{"compound": "rhombohedral Zr4CuC2N", "space_group": "R-3m", "system": "(11-20) facet, 6.6 Å slab", "method": "r2SCAN meta-GGA", "specific surface energy [J/m^2]": 2.49}
{"compound": "rhombohedral ordered Ga0.25Al1.75O3", "space_group": "R-3", "system": "Mg on the Al site (Mg_Al), 18f lattice site located at 0.0, 0.5, 0.15", "method": "r²SCAN with HSE06 band edges", "remark": "further charges may be stable", "unpaired electron number in the q = 0 state": 1, "unpaired electron number in the q = -1 state": 0.00}
{"compound": "monoclinic NiRh4Ir2Pt2", "space_group": "C2/m", "method": "r2SCAN meta-GGA", "electron occupation of the 5d subshell per platinum atom": 8.8, "barycentre of the filled part of the Pt 5d band referenced to the Fermi energy [eV]": -4.08}
{"compound": "rhombohedral Na4Ce3BiS8", "space_group": "R-3m", "method": "r²SCAN shifted to the HSE06 gap", "n_∞": 2.15, "ε_inf": 4.61, "real part of the complex refractive index at 589 nm": 2.21, "zero-frequency electronic birefringence Δn(0)": 0.121, "optical anisotropy Δn (589 nm)": 0.138, "Abbe's number": 24}
{"compound": "orthorhombic YHfRh", "space_group": "Pnma", "method": "r2SCAN meta-GGA", "color coordinate L*": 73, "a* (CIELAB colour)": 5, "CIELAB b*": 1, "CIELAB chroma": 6}
{"compound": "orthorhombic Tl2MnBr3F", "space_group": "Immm", "method": "r²SCAN+U+rVV10", "n-type DOS effective mass [m_e]": 1.1, "effective density of states in the conduction band at 300 K [cm⁻³]": 3e+19, "CB1–CB2 separation within the CBM spin channel [eV]": 0.81, "m_h* [m_e]": 0.67, "hole density-of-states effective mass [m_e]": 1.1, "effective density of states in the valence band at 300 K [cm⁻³]": 3.1e+19}
{"compound": "cubic HfTaNbIr", "space_group": "F-43m", "method": "r2SCAN meta-GGA", "min. optical phonon freq. at Γ (imag. as negative) [cm-1]": 142.0}
{"compound": "tetragonal VFePdPt", "space_group": "I-4m2", "method": "r2SCAN meta-GGA", "N_3d(E_F) of V in states/(eV·V atom)": 0.94, "N_3d(E_F) of Fe in states/(eV·Fe atom)": 0.59, "N_4d(E_F) of Pd in states/(eV·Pd atom)": 0.26, "N_5d(E_F) of Pt in states/(eV·Pt atom)": 0.38}
{"compound": "tetragonal manganese distannide (MnSn2)", "space_group": "I4/mcm", "method": "r2SCAN meta-GGA", "magnetization M [μB/atom]": 0.00}
{"compound": "rock-salt tantalum nitride", "lab value": "TaN (P6/mmm): volume = 11.31 Å³/atom (diffraction)", "method": "r²SCAN+D4", "volume per atom [Å³/atom]": 10.6}
{"compound": "monoclinic Hf2TiO6", "space_group": "P21/c", "method": "r²SCAN0", "static dielectric constant κ": 25.0}
{"compound": "rhombohedral Cd3SnBr8", "space_group": "R-3m", "method": "r²SCAN+rVV10", "formation energy from the elements [eV per atom]": -0.97}
{"compound": "monoclinic Sr2AgIn3", "space_group": "Cm", "method": "r2SCAN meta-GGA", "G-modulus [GPa]": 24.1, "Young's modulus E [GPa]": 60.7, "transverse contraction ratio": 0.26, "D_calc [g/cm3]": 6.06, "bulk modulus [GPa]": 41.3, "universal elastic anisotropy (A_U)": 0.27}
{"compound": "monoclinic copper oxyselenite (Cu2O(SeO3))", "space_group": "P21/c", "method": "r2SCAN meta-GGA", "avg. Bader charge (Cu) [e]": 1.19, "avg. Bader charge (Se) [e]": 2.07, "avg. Bader charge (O) [e]": -1.11}
{"compound": "rhombohedral Na4BaP2", "space_group": "R-3m", "method": "AM05", "m_e* [m_e]": 0.12}
{"compound": "orthorhombic HfCrB2", "space_group": "Amm2", "method": "r2SCAN meta-GGA", "resistivity–mean free path product along the worst axis [×10⁻¹⁶ Ω m²]": 195}
{"compound": "RbGdSiSe4", "space_group": "P21", "method": "r²SCAN+rVV10", "avg. Bader vol. (Rb) [Å3]": 28.8, "avg. Bader vol. (Gd) [Å3]": 17.7, "avg. Bader vol. (Si) [Å3]": 7.7, "avg. Bader vol. (Se) [Å3]": 36.6}
{"compound": "monoclinic CaScF5", "space_group": "C2/c", "method": "r2SCAN meta-GGA", "ε_inf": 2.11, "vibrational part of the static dielectric constant": 5.82, "index of refraction (n)": 1.45, "Δn": 0.039, "R (below E_g)": 0.034, "electronic polarisability [Å³ per formula unit]": 6.95}
{"compound": "orthorhombic BaP10", "space_group": "Cmc21", "method": "r2SCAN meta-GGA", "static dielectric constant κ": 12.6}
{"compound": "rhombohedral Cu2MnTi3S8", "space_group": "R-3m", "method": "r2SCAN meta-GGA", "G-modulus [GPa]": 37.7, "Young's modulus E [GPa]": 99.2, "transverse contraction ratio": 0.32, "D_calc [g/cm3]": 3.86, "bulk modulus [GPa]": 89.8, "universal elastic anisotropy (A_U)": 0.39}
{"compound": "MgNiSiO4", "space_group": "Imma", "method": "r²SCAN+U", "formation energy from the elements [eV per atom]": -2.59}
{"compound": "Ni2PdP", "space_group": "Cmcm", "method": "r2SCAN meta-GGA", "hyperbolic spectral bandwidth Δ(ħω) [eV]": 0.00, "mean imaginary dielectric constant ε₂ due to interband transitions at wavelengths of 800 to 2500 nm": 36}
{"compound": "Zn4B6O12S", "space_group": "I-43m", "system": "B 1s core level, reference: ZrB2, in space group 191", "method": "r2SCAN meta-GGA", "E_B referred to the valence-band maximum (VBM) [eV]": 189.76, "XPS binding energy shift [eV]": 1.86, "core-level shift in the initial-state approximation [eV]": -1.01, "final-state relaxation component of ΔBE [eV]": 2.87}
{"compound": "SnPbAs2", "space_group": "R3m", "system": "+1.2% shear strain between [11-20] and [1-100]", "method": "r²SCAN+rVV10", "average distance from each atom to its closest neighbor [Å]": 2.885, "smallest first-neighbour distance of tin [Å]": 2.824, "largest Sn–ligand distance in the first coordination shell [Å]": 2.929}
{"compound": "α-copper pyrovanadate", "system": "(010) facet, 10.2 Å slab", "method": "HISS", "remark": "not the ground state", "largest local magnetic moment (spin contribution) [μ_B]": 0.804}
{"compound": "monoclinic ScGe2SbTe5", "space_group": "Cm", "method": "r2SCAN meta-GGA", "m_e* [m_e]": 0.15}
{"compound": "trigonal Sr2CaO3", "space_group": "P-3m1", "method": "r2SCAN meta-GGA", "magnitude of the Ca quadrupole coupling constant [MHz]": 1.40, "max. NQR freq. (Ca) [MHz]": 0.300}
{"compound": "monoclinic Na2GeS3", "space_group": "P21/c", "method": "HSE06 hybrid DFT", "calculated VBM–CBM gap [eV]": 3.65}
{"compound": "tetragonal ordered CaMg0.5Zn1.5Ag2", "space_group": "P-4m2", "method": "r2SCAN meta-GGA", "N_3d(E_F) of Ca in states/(eV·Ca atom)": 0.56, "N_4d(E_F) of Ag in states/(eV·Ag atom)": 0.035, "N_3d(E_F) of Zn in states/(eV·Zn atom)": 0.005}
{"compound": "Ti6TaPt5", "space_group": "P2/m", "method": "r2SCAN meta-GGA", "ħω_p [eV]": 3.00, "v_F,rms [×10⁵ m/s]": 3.03, "interconnect figure of merit ρλ [×10⁻¹⁶ Ω m²]": 17.8, "minimum plasma frequency [eV]": 2.00, "maximum plasma frequency [eV]": 3.56, "ρλ product along the best axis [×10⁻¹⁶ Ω m²]": 13.8}
{"compound": "rhombohedral AlNb3(PO4)6", "space_group": "R3", "system": "electrons", "method": "r²SCAN + SOC", "remark": "The electrons are so heavy that they may hop rather than move in bands, which the calculation assumes", "maximum power factor divided by relaxation time at 300 K [×10¹⁰ W/(m K² s)]": 4.5, "maximum power factor divided by relaxation time at 600 K [×10¹⁰ W/(m K² s)]": 4.7, "maximum power factor divided by relaxation time at 900 K [×10¹⁰ W/(m K² s)]": 4.7}
{"compound": "monoclinic CsLiPuO3", "space_group": "P21/m", "method": "r²SCAN+U", "m(Pu) [μ_B]": 3.50}